| compound | space group | case | method | formation energy [eV/atom] | measured |
|---|---|---|---|---|---|
| B1 AgCl | - | - | r2SCAN | -0.6 | formation enthalpy = -127 kJ/mol (cubic, 298 K) |
| NbSiAs | P4/nmm | - | PBE | -0.6 | - |
| TlBiTi2O6 | P4/mmm | - | r2SCAN+rVV10 | -2.4 | - |
| Cd2Hg2S3Se | P3m1 | - | MACE-MPA-0 (machine-learned potential) | -0.4 | - |
| BaGa2Te4 | I422 | - | r2SCAN+rVV10 | -0.9 | - |
| Sr6HgIn4 | P4/mmm | - | r2SCAN | -0.5 | - |
| BeB | P213 | - | r2SCAN | 0.8 | - |
| IrGa2 | Fm-3m | - | r2SCAN | -0.4 | - |
| Li2MgSiS4 | Pna21 | - | r2SCAN | -1.3 | - |
| Zr2CSb | P63/mmc | - | r2SCAN | -0.9 | - |
| GaNH2 | P3m1 | - | HSE06+D3 | -0.3 | - |
| Tl4HgTe3 | I4/mcm | - | r2SCAN+rVV10 | -0.3 | - |
| FeNbV2O8 | P2 | - | r2SCAN+U | -2.4 | - |
| MnO | P6_3/mmc | - | PBE+U | -2.0 | MnO (Fm-3m): formation enthalpy = -384.9 kJ/mol (298 K) |
| AuCu2In | P-3m1 | - | PET-MAD-S 1.6 (machine-learned potential) | 0.1 | - |
| LiPt8Ga16 | Fm-3m | - | r2SCAN | -0.6 | - |
| CsGaF4 | P4/mmm | - | r2SCAN | -3.0 | - |
| TlMg2Br6 | P-1 | - | r2SCAN+rVV10 | -1.3 | - |
| MnVO3 | I4_1/amd | - | r2SCAN+U | -2.3 | - |
| Rb2NiP2 | Imma | - | r2SCAN | -0.5 | - |
| LaPt3B | Pm-3m | - | r2SCAN+rVV10 | -0.7 | - |
| ThCoIrSi2 | P4/nmm | spin polarization neglected | r2SCAN | -0.9 | - |
| Tl3O2 | P-3m1 | - | r2SCAN+rVV10 | -0.6 | - |
| Li2ReP | P4/nmm | - | r2SCAN | -0.3 | - |
| BaPb3Se4 | Pm-3m | - | LDA | -0.9 | - |
| NaBaBi | P6_3/mmc | - | r2SCAN+rVV10 | -0.9 | - |
| RhSbAs | P2_1/c | - | r2SCAN | -0.6 | - |
| ScAlB4 | P6/mmm | - | r2SCAN | -0.5 | - |
| Ba3CuIrO6 | C2/c | - | r2SCAN | -2.1 | - |
| Ca2(BH4)3H | Pm | - | PBE | -0.3 | - |
| NaAgCl2 | P6_3mc | - | r2SCAN+rVV10 | -1.4 | - |
| InPb | I4_1/amd | - | r2SCAN | 0.0 | InPb (alloy, Fm-3m): formation enthalpy = 2.594 kJ/mol (315 K, liquid tin solution calorimetry) |